We ran PBEsol+D3(BJ) on the (100) surface of Cd2Zn3S5 (C2) (17.6 Å film) and found that its surface IP is 5.6 eV.
We ran r2SCAN + SOC on MgHg2Se3 (magnesium mercury selenide) (Imm2) (remark: The undoped crystal's own electrons and holes change the coefficient by 10 μV/K or more up to 10¹⁸ per cm³ at 600 K and up to 10¹⁹ at 900 K, and the second set's often at heavier doping and lower temperature too. Those values, of which some even have their sign reversed, hang on the gap, and on giving electrons and holes the same relaxation time. r2SCAN usually makes a gap too narrow. HSE06 gives these bands a gap of 0.88 eV) and found that its relaxation-time-normalized electrical conductivity of the undoped crystal parallel to the c axis at 300 K is 0.00015 ×10¹⁸ per Ω m s, its relaxation-time-normalized electrical conductivity of the undoped crystal parallel to the c axis at 600 K is 0.039 ×10¹⁸ per Ω m s and its relaxation-time-normalized electrical conductivity of the undoped crystal parallel to the c axis at 900 K is 0.31 ×10¹⁸ per Ω m s.
We ran SevenNet-l3i5 (machine-learned potential) on CrB (Cmcm) and found that its volume per atom is 8 Å³ per atom. Experimentally, it has a volume of 8.55 Å³/atom (diffraction).
When Fe6GaAl intermetallic (Cmmm) is calculated with r2SCAN, harmonic, the highest r2SCAN phonon frequency is 375 cm^-1, the minimum r2SCAN phonon frequency at cell-doubling zone-boundary points (negative if imaginary) is 10 cm^-1, the upper-to-lower edge frequency ratio of the lowest phonon band gap (r2SCAN, 1 if no gap) is 1.1 and the volumetric heat capacity at 298 K in the harmonic approximation (r2SCAN) is 3.1 MJ/(m³·K).
When Cs3(O2)2 (Fdd2) is calculated with r2SCAN+rVV10, the mean atoms-in-molecules (AIM) basin volume for Cs is 33.9 Å^3 and the mean atoms-in-molecules (AIM) basin volume for O is 15.5 Å^3.
When Ba2LiAuAs2 (barium lithium gold arsenide) (P-6m2) (under biaxial strain of +2% in the (10-10) plane, other dimensions fixed) is calculated with LDA, the density of states within about 0.2 eV of the Fermi energy is 0.028 states/eV per atom.
We ran r²SCAN on Hf4FeBi2 intermetallic (I4/mcm) and found that its mean Bader charge on hafnium atoms is 1.07 e, its mean Bader charge on iron atoms is -1.77 e and its mean Bader charge on bismuth atoms is -1.25 e.
We ran r2SCAN+U+rVV10 on RaCoCl4 (I41/amd) and found that its density-of-states mass of conduction electrons is 24 m₀, its conduction band effective density of states Nc at 300 K is 3e+21 per cm³, its ΔE to next CB (same spin) is 0.00 eV, its effective mass of a hole (m*h) is 7.6 m₀, its density of states effective mass of holes is 8.4 m₀ and its effective valence band density of states (300 K) is 6.1e+20 per cm³.
When PdAuSn2 intermetallic (P-3m1) is calculated with r²SCAN, the formation energy from the elements is -0.3 eV per atom.
When BTl3Al3Sb7 (R3m) is calculated with HSE06, the calculated bandgap is 0.0 eV.
When Cd2Fe3O8 (cadmium iron oxide) (C2) is calculated with r2SCAN+U, the ΔE_hull is 86 meV per atom and the mass density is 5.73 g/cm3.
When Sr3In4Al2 intermetallic (Cm) is calculated with r²SCAN, the mean atoms-in-molecules (AIM) basin volume for Sr is 21.3 Å^3, the mean atoms-in-molecules (AIM) basin volume for In is 34.5 Å^3 and the mean atoms-in-molecules (AIM) basin volume for Al is 26.0 Å^3.